{"formula": "BBa2LaO5", "sg": "I4/mcm, #140", "xc": "an estimate of Ce³⁺'s light (r²SCAN+U ΔSCF and a learned potential's force constants)", "remark": "in a strongly distorted host", "estimated Stokes shift for trivalent cerium [eV]": 0.26, "estimated FWHM of each of the two Ce³⁺ emission bands at 300 K [meV]": 207}
{"formula": "C2GdKO6", "sg": "Pmc2_1, #26", "xc": "an estimate of Ce³⁺'s light (PBEsol ΔSCF and a learned potential's force constants)", "estimated Stokes shift for trivalent cerium [eV]": 0.26, "estimated FWHM of each of the two Ce³⁺ emission bands at 300 K [meV]": 218}
{"formula": "AlN3SiSr", "sg": "Cc, #9", "xc": "an estimate of Ce³⁺'s light (r²SCAN+U ΔSCF and a learned potential's force constants)", "estimated Stokes shift for trivalent cerium [eV]": 0.52, "estimated FWHM of each of the two Ce³⁺ emission bands at 300 K [meV]": 285}
{"formula": "yttrium orthophosphate", "sg": "P2_1/c, #14", "xc": "an estimate of Ce³⁺'s light (PBEsol ΔSCF and a learned potential's force constants)", "estimated Stokes shift for trivalent cerium [eV]": 0.63, "estimated FWHM of each of the two Ce³⁺ emission bands at 300 K [meV]": 315}
{"formula": "gadolinium oxyhydroxide", "sg": "P2_1/m, #11", "xc": "an estimate of Ce³⁺'s light (PBEsol ΔSCF and a learned potential's force constants)", "estimated Stokes shift for trivalent cerium [eV]": 0.24, "estimated FWHM of each of the two Ce³⁺ emission bands at 300 K [meV]": 216}
{"formula": "Cs2NaYI6", "sg": "P21/c", "xc": "an estimate of Ce³⁺'s light (PBEsol ΔSCF and a learned potential's force constants)", "estimated Stokes shift for trivalent cerium [eV]": 0.12, "estimated FWHM of each of the two Ce³⁺ emission bands at 300 K [meV]": 133}
{"formula": "BaTe2F10", "sg": "C2/c", "xc": "an estimate of Ce³⁺'s light (PBEsol ΔSCF and a learned potential's force constants)", "estimated Stokes shift for trivalent cerium [eV]": 0.57, "estimated FWHM of each of the two Ce³⁺ emission bands at 300 K [meV]": 297}